Computed values

compound, symmetry, case, experimental value, functional, volume [Å³ per atom]
Er2H2I3Cl, No. 156, -, -, r2SCAN+rVV10, 24.0
Ba2Bi2OSe4, No. 12, -, -, DFT-r2SCAN, 29.5
Cd2SeS, No. 115, 3:3 superlattice, -, DFT-r2SCAN, 27.1
NaLaTi2O6, No. 26, -, -, DFT-r2SCAN, 11.6
Tl2CdSiS4, No. 121, -, -, DFT-r2SCAN, 24.8
Cr8Co, No. 139, (001) plane strained biaxially by +3%, -, MACE-MPA-0 (machine-learned potential), 12.2
AgCrO2, Cmcm, -, AgCrO2 (R-3m): volume 11.90 Å³/atom (diffraction), DFT-PBEsol, 11.5
CdAl4Sb4O, No. 160, -, -, DFT-PBEsol, 26.7
Y2ZrIr3, P4/mmm, -, -, DFT (LDA), 18.3
La2STeH2, P-3m1, -, -, PET-OMat-S (machine-learned potential), 20.4
PrCo2In, No. 51, -, -, DFT-r2SCAN, 19.7
Pt4Ag3Sn, I4/mmm, -, -, DFT-r2SCAN, 16.5
Ni3ZnB2, No. 12, -, "volume 9.49 Å³/atom (293 K, diffraction)", DFT-r2SCAN, 9.2
Al2TeO6, No. 136, -, -, DFT-HSE06, 9.6
Mg2GaSi, No. 38, uniaxial [100] strain of -0.75%, -, TM, 18.6
Ba5(AsO4)3S, No. 11, -, -, DFT-r2SCAN, 18.0